## NiGeF4 [Pmn2_1]
hybrid DFT (HSE06) results
sizes of the largest moments within atomic spheres (Ni): 1.72 μB

## Pt6AuGa [P4/mmm]
DFT (r2SCAN) results
reflectance (450 nm): 58 %
reflectance (550 nm): 64 %
reflectance (633 nm): 64 %
reflectance (650 nm): 64 %

## Sr3Pd2Sn7 [Cmmm]
DFT (r2SCAN) results
volume: 27.1 Å³ per atom

## Co3Pa(BO3)4 [C2]
r2SCAN+U results
hole mass (along b): 4.0 m_e
hole mass (along a): 6.6 m_e

## SrLa2TiN4 [Cmcm]
DFT (r2SCAN) results
bulk modulus: 101 GPa

## Sr5GaGe2 [I4/mcm]
DFT (r2SCAN) results
formation energy: -0.56 eV per atom

## B1 TiC, calculated at 600 K
DFT (r2SCAN) results
cubic forces at classical thermal displacements percent of harmonic: 13
four phonon percent of heat carrying phonons scattering: 6
tunnelling percent of conductivity: 0.00

## amorphous Ta19.9La12.2O67.9
r2SCAN+rVV10 results
remark: a learned potential made the glass
mean Born charge (La): 4.36 e
mean Born charge (O): -2.46 e
mean Born charge (Ta): 5.74 e

## Ga2AsP (001) [zincblende (100)] on top of silver zinc tin sulfide (001)
r2SCAN+rVV10 with HSE06 band edges results
valence offset (film less substrate): 1.28 eV
conduction offset (film less substrate): 1.71 eV

## Sr0.5Pb0.5SnO3/LaScO3 on LaScO3(001)
a dielectric-dependent hybrid+SOC results
remark: this method failed a lab check: barrier for electrons
electron barrier from the first layer into the second: 2.405 eV

## Ca2Zn2As3 [C2/m]
HSE06+SOC results
undoped Seebeck coefficient with scattering by density of states (600 K): -141 μV/K
undoped Seebeck coefficient with scattering by density of states (900 K): 27 μV/K

## C12H6Se6 [C2/c], at 2 GPa
PET-OMat-S+D3(BJ) (machine-learned potential) results
lowest optical phonon at the zone centre (negative if imaginary): 42.35 cm⁻¹

## NpRh2Ge2 [I4/mmm], 237Np Mössbauer spectrum
DFT (r2SCAN) results
isomer shift against NpAl2 (Np): 20 mm/s

## VAs2O4 [P4_2/mbc]
r2SCAN+U results
largest atomic moment: 2.13 μB
magnetisation: 0.00 T
lead of parallel spins over the best other order: -227 meV per magnetic atom

## Cu9S5 [R-3m]
r2SCAN+rVV10 results
density: 5.99 g/cm³
energy above competing phases: 71 meV/atom
cohesive energy: 3.92 eV/atom
states at Fermi level: 0.33 per eV per atom
lab value: Cu9S5 (digenite): density 5.6 g/cm³

## RbTiSe2, (001) film, ~8 Å thick, indexed on the ordered crystal's axes, outermost Se replaced by Te
DFT (LDA) results
largest spin moment on one atom: 0.726 μB

## Mg3Ni2Ga2 [Pbcm]
DFT (r2SCAN) results
states at the Fermi level per eV per atom of its element (Ni 3d): 0.43
states at the Fermi level per eV per atom of its element (Ga 4s): 0.054
states at the Fermi level per eV per atom of its element (Ga 4p): 0.54

## Ti4CuSnC2 [P-6m2]
DFT (r2SCAN) results
site moments (Cu): 0.06 μB

## BeAg2GeTe4 [Ama2]
PET-MAD-S 1.6 (machine-learned potential) results
bulk modulus: 43 GPa

## TaAl2 [Cmmm]
MN15-L results
density of states within about 0.2 eV of the Fermi level: 0.421 states/eV per atom

## HfTiPd4Al2 [P-6m2]
DFT (PBEsol) results
lowest optical phonon at the zone centre (negative if imaginary): 75.17 cm⁻¹

## Sr2Sn [Pnma]
DFT (r2SCAN) results
highest phonon frequency: 148 cm-1
highest longitudinal phonon frequency at gamma: 148 cm-1
mean phonon frequency: 91 cm-1
Debye temperature of the mean phonon frequency: 175 K
widest phonon gap: 0 cm-1
zero point energy: 16.9 meV/atom

## LuNbO4 [P2/c]
r2SCAN shifted to the HSE06 gap results
refractive index at long wavelengths: 2.14
electronic permittivity: 4.59
refractive index at 589 nm: 2.19
birefringence at long wavelengths: 0.123
birefringence at 589 nm: 0.135
Abbe number: 36

## Cu12Ge3Si [P4/mmm]
DFT (r2SCAN) results
field gradient Vzz (Si): -0.36 ×10²¹ V/m²
field gradient's asymmetry (Si): 0.00

## CuInTe2 [I-42d], -1% biaxial strain in the (110) plane
hybrid DFT (HSE06) results
volume: 30.2 Å³ per atom
lab value: unstrained CuInTe2 (I-42d): volume 29.33 Å³/atom (diffraction)

## Ag3SbSe4 [Pmn2_1]
r2SCAN+rVV10 results
mean Bader basin volume (Ag): 22.0 Å³
mean Bader basin volume (Sb): 22.5 Å³
mean Bader basin volume (Se): 30.0 Å³

## C4H8N10O2 [P-1]
r2SCAN+rVV10 results
electrons per atom (filled shells, N 2p): 3.4
band centre from the valence band top (filled shells, N 2p): -5.44 eV

## BaAt3 [P2_1/m]
r2SCAN+rVV10 results
field gradient Vzz (Ba): 1.95 ×10²¹ V/m²
field gradient's asymmetry (Ba): 0.79
quadrupole coupling size (Ba): 11.1 MHz
highest NQR line (Ba): 6.13 MHz

## TiN(001) on Li-ended LiAlO2(101) (γ-LiAlO2 structure)
r2SCAN+rVV10 with HSE06 band edges results
electron barrier: 1.25 eV

## In14WN16 [Pmn2_1]
DFT (r2SCAN) results
volume: 15.8 Å³ per atom

## RbLiIrF6 [P312]
PBEsol+SOC results
largest spin moment on one atom: 0.288 μB
largest orbital moment on one atom, in size: 0.435 μB

## LaRhCu4 [Cmmm]
DFT (r2SCAN) results
formation energy: -0.31 eV per atom